Simulation summary

At the r2SCAN+rVV10 level, C4H5AgN4S2 in No. 2 shows a field gradient Vzz (Ag) of -7.15 ×10²¹ V/m² and a field gradient's asymmetry (Ag) of 0.51. At the HSE level, Lu15Bi16ReO48 in No. 1 shows a calculated band gap of 1.3 eV. According to r²SCAN, VRh2Al3 in No. 123 has an interband ε2 (3 eV) of 14 and an interband ε2 (5 eV) of 6.2. According to vdW-DF-cx, Pb5SnS4Se2(10-10) in No. 164 (10.9 Å slab) has a surface electron affinity of 4.1 eV. At the r²SCAN level, S migration by the interstitial mechanism in Y3Al5O12 in Ia-3d (garnet, charge -2) (remark: r2SCAN's barrier changed by +0.52 eV from the smaller supercell to the larger, so it may not be converged in the cell's size; In r2SCAN a form with the displaced host atom further from the guest, or the host further rearranged, lies up to 0.4 eV below the lowest compact form) shows a migration barrier (along [1 -1 -1]) of 2.21 eV and a upper bound on the migration barrier (in all three dimensions) of 2.36 eV. According to r2SCAN0, shortite Na2Ca2C3O9 has a calculated widest gap near the Fermi level of 7.699 eV and a calculated gap between filled and empty levels of 7.699 eV. Experiment gives it an optical gap of 6.05 eV (powder, UV cutoff edge in diffuse reflectance). At the GGA-PBEsol level, YCoAl5 in P4/mmm (+3% uniaxial strain along [100]) shows a lowest optical phonon at the zone centre (negative if imaginary) of 146.6 cm⁻¹. According to AM05, ordered In0.8Ga0.2P in No. 82 (remark: doubtful: it includes the strain energy of another functional's geometry) has an energy of formation of -0.2 eV/atom. According to HSE, InN has a volume of 15 Å³/atom. In the lab, it shows a volume of 15.39 Å³/atom (diffraction). At the r²SCAN level, neutral V_La in La3Pt4 in No. 148 (lanthanum-rich environment) shows a unrelaxed formation energy of 4.35 eV and a change of net moment of 0.0 μB. According to r²SCAN, Zn2NF in No. 122 has a static permittivity of 16. According to HSE, B2 PdAl (+2.4% biaxial strain parallel to (001), zero out-of-plane strain) has a lowest optical phonon at the zone centre (negative if imaginary) of 198.5 cm⁻¹. At the r²SCAN level, Ba3Pd4Cu4 in No. 217 shows a states at the Fermi level per eV per atom of its element (Ba 5d) of 0.14, a states at the Fermi level per eV per atom of its element (Pd 4d) of 0.042 and a states at the Fermi level per eV per atom of its element (Cu 3d) of 0.028. According to r²SCAN, the crystalline IrTa/a-Al2O3 interface (remark: a learned potential made the glass; this method failed its lab check) has an effective work function of 4.277 eV. According to r²SCAN, Sr2Pt2Ga in No. 15 has a bulk modulus of 73 GPa. According to r²SCAN, melt-quenched amorphous La2O3-Al2O3-SiO2 (molar ratio 37.6:33.3:29.1) (remark: a learned potential made the glass) has a formation energy of -3.379 eV/atom.